{"formula": "Ti2IrAl", "sg": "F-43m, #216", "xc": "DFT-r2SCAN", "logarithmic derivative of the magnetic moment with respect to volume": 0.57, "inverse volume compressibility [GPa]": 179}
{"formula": "CaC2-type barium peroxide", "case": "[110] axis strained uniaxially by -1.5%", "xc": "DFT (LDA)", "volume per atom [Å³/atom]": 15.4, "observed": "unstrained BaO2 (I4/mmm): volume = 16.33 Å³/atom (diffraction)"}
{"formula": "rhombohedral perovskite lanthanum aluminate", "case": "substitutional N on the O site complexed with substitutional F on the O site (NO–FO)", "xc": "DFT-HSE06", "remark": "the host may rearrange around F_O–N_O(+2)", "μ_spin(q = +2) [μB]": 0}
{"formula": "BAl6Sb6As", "sg": "R3m", "xc": "DFT-HSE06", "calculated bandgap energy [eV]": 0.27}